Simulation summary

* Ba6RhN2Br3 (#12): r2SCAN+rVV10 E_above_hull 0.0 meV atom⁻¹, cohesive energy of the solid 4.14 eV per atom, volumetric mass density 5.44 g/cm3
* Rb6Au2H3Br (C2/m): r2SCAN+rVV10 E_above_hull 30 meV atom⁻¹, cohesive energy of the solid 2.28 eV per atom, volumetric mass density 4.35 g/cm3, formation enthalpy with spin-orbit coupling -0.512 eV per atom
* FrTlS4 (#1): r2SCAN+rVV10 E_above_hull 37 meV atom⁻¹, volumetric mass density 5.02 g/cm3, formation enthalpy with spin-orbit coupling -0.488 eV per atom
* C14H11ClO2 (#2): r2SCAN+rVV10 E_above_hull 197 meV atom⁻¹, cohesive energy of the solid 5.18 eV per atom, volumetric mass density 1.51 g/cm3
* SrHgCd2F8 (#47): r²SCAN E_above_hull 15 meV atom⁻¹, cohesive energy of the solid 3.65 eV per atom, volumetric mass density 6.53 g/cm3, formation enthalpy with spin-orbit coupling -2.689 eV per atom
* Sr5Ca2Zn2 (#64): r²SCAN E_above_hull 74 meV atom⁻¹, cohesive energy of the solid 1.82 eV per atom, volumetric mass density 2.84 g/cm3
* K2Zr6O13 (#12): r²SCAN E_above_hull 35 meV atom⁻¹, cohesive energy of the solid 6.90 eV per atom, volumetric mass density 4.22 g/cm3
* Sr4N2HBr (#166): r²SCAN E_above_hull 4 meV atom⁻¹, cohesive energy of the solid 3.69 eV per atom, volumetric mass density 4.31 g/cm3
* Ba3CeZrS6 (#167): r2SCAN+rVV10 E_above_hull 0.0 meV atom⁻¹, cohesive energy of the solid 5.59 eV per atom, volumetric mass density 4.66 g/cm3
* Ti4Ge(PO4)6 (#146): r2SCAN+U E_above_hull 0.0 meV atom⁻¹, volumetric mass density 3.03 g/cm3
* Cs3NdSm2Te6 (#12): r2SCAN+rVV10 (remark: 4f levels left out) E_above_hull 0.0 meV atom⁻¹, volumetric mass density 5.51 g/cm3, formation enthalpy with spin-orbit coupling -1.669 eV per atom
* CaCe2Se2F4 (I4/mmm): r²SCAN E_above_hull 9 meV atom⁻¹, cohesive energy of the solid 5.63 eV per atom, volumetric mass density 5.71 g/cm3
* Cu2CoCrO4 (#164): r2SCAN+U E_above_hull 17 meV atom⁻¹, volumetric mass density 6.07 g/cm3
* SbO(AsO4) (#19): r²SCAN E_above_hull 0.0 meV atom⁻¹, cohesive energy of the solid 4.19 eV per atom, volumetric mass density 4.61 g/cm3, formation enthalpy with spin-orbit coupling -1.382 eV per atom
* Tl2PdF4 (#12): r²SCAN E_above_hull 20 meV atom⁻¹, cohesive energy of the solid 3.41 eV per atom, volumetric mass density 7.37 g/cm3, formation enthalpy with spin-orbit coupling -1.671 eV per atom
* Ba2AcUO6 (#14): r2SCAN+U (remark: One compound that might be among its lowest competing phases, Ba17U11O42 (from the Materials Project, space group P-1, with 70 atoms in its primitive cell), went uncalculated, so the energy above the hull may be too low) E_above_hull 0.0 meV atom⁻¹
* CsH2PO2 (#62): r²SCAN E_above_hull 41 meV atom⁻¹, cohesive energy of the solid 3.85 eV per atom, volumetric mass density 2.96 g/cm3
* C10H18CaCl2N2O4 (#14): r2SCAN+rVV10 E_above_hull 113 meV atom⁻¹, cohesive energy of the solid 4.53 eV per atom, volumetric mass density 1.65 g/cm3
* BaGeO3 (#15): r²SCAN E_above_hull 63 meV atom⁻¹, cohesive energy of the solid 5.33 eV per atom, volumetric mass density 5.18 g/cm3; vs experimental value: BaGeO3 (hexagonal): density 4.73 g/cm³
* Mn3OF5 (#12): r2SCAN+U E_above_hull 40 meV atom⁻¹, volumetric mass density 4.18 g/cm3
* CaZnNiF6 (#102): r2SCAN+U E_above_hull 45 meV atom⁻¹, volumetric mass density 4.04 g/cm3
* C10H12N2OS2 (#2): r2SCAN+rVV10 E_above_hull 236 meV atom⁻¹, cohesive energy of the solid 4.65 eV per atom, volumetric mass density 1.47 g/cm3
* K2CaP2O6 (#12): r²SCAN E_above_hull 0.0 meV atom⁻¹, cohesive energy of the solid 5.17 eV per atom, volumetric mass density 2.82 g/cm3
* RbNaLiBr3 (C2/m): r2SCAN+rVV10 E_above_hull 36 meV atom⁻¹, cohesive energy of the solid 3.15 eV per atom, volumetric mass density 3.31 g/cm3